{"formula": "FeOCl-type zirconium nitride chloride", "experiment": "ZrNCl (R-3m): electronic permittivity = 5 (in the basal plane, optical reflectivity)", "xc": "r2SCAN+rVV10 shifted to the HSE06 gap", "long-wavelength index of refraction": 2.24, "clamped-ion dielectric permittivity ε(∞)": 5.00, "refractive index n (λ = 589 nm)": 2.34, "birefringence in the long-wavelength limit": 0.281, "birefringence value (Δn) at λ = 589 nm": 0.357, "constringence": 14}
{"formula": "Ba4Sb2SiS11", "sg": "Cmc2_1, no. 36", "xc": "DFT-HSE06", "theoretical band-gap energy [eV]": 2.47}
{"formula": "NaSr3TaO6", "sg": "R-3c", "xc": "DFT-r2SCAN", "remark": "without LO-TO splitting", "highest-frequency Γ mode without LO–TO splitting [cm⁻¹]": 724}
{"formula": "Ca-Sn compound CaSn5", "sg": "Cmmm, no. 65", "xc": "DFT-r2SCAN", "bandgap calculated with spin–orbit coupling (SOC) [eV]": 0.00}
{"formula": "rubidium niobium phosphide (Rb6NbP4)", "sg": "P6_3mc, no. 186", "xc": "r2SCAN+rVV10", "saturation magnetic polarisation Js [T]": 0.029, "P(EF) [%]": -99}
{"formula": "sodium copper antimonide (NaCu4Sb2)", "sg": "R-3m, no. 166", "xc": "DFT-r2SCAN", "D(EF) with spin-orbit interaction [per eV per atom]": 0.24}
{"formula": "L13 Pt3Cu", "xc": "DFT-r2SCAN", "ΔHf [eV atom⁻¹]": -0.14}
{"formula": "Ba2PdO2F2", "sg": "I4/mmm, no. 139", "xc": "DFT-r2SCAN", "theoretical band-gap energy [eV]": 0.00}
{"formula": "Sr6AlRu2O12", "sg": "C2/m", "xc": "DFT-r2SCAN", "root-mean-square displacement of Sr along one axis at 0 K [Å]": 0.039, "root-mean-square displacement of Al along one axis at 0 K [Å]": 0.044, "root-mean-square displacement of Ru along one axis at 0 K [Å]": 0.029, "root-mean-square displacement of O along one axis at 0 K [Å]": 0.059}
{"formula": "K8O3Br2", "sg": "C2/m, no. 12", "xc": "r2SCAN+rVV10", "number of electrons in occupied 3p states per K atom": 6.0, "centre of gravity of the occupied K 3p states with respect to the top of the valence band [eV]": -13.49, "number of electrons in occupied 2p states per O atom": 5.4, "centre of gravity of the occupied O 2p states with respect to the top of the valence band [eV]": -0.23, "number of electrons in occupied 4p states per Br atom": 5.7, "centre of gravity of the occupied Br 4p states with respect to the top of the valence band [eV]": -3.67}
{"formula": "zirconium scandium gallium oxide (Zr6ScGa2O3)", "sg": "C2/m, no. 12", "xc": "DFT-r2SCAN", "ΔHf [eV atom⁻¹]": -1.46}
{"formula": "scandium oxysulfide (Sc2O2S)", "sg": "P6_3/mmc, no. 194", "xc": "DFT-r2SCAN", "pressure dependence ∂νi/∂P of the highest-frequency vibration [cm-1/GPa]": 2.7, "mode Grüneisen parameter γ of the highest optical phonon": 0.66, "γ_min for phonon modes with ω ≥ 50 cm-1": 0.66, "modulus of volume elasticity [GPa]": 151}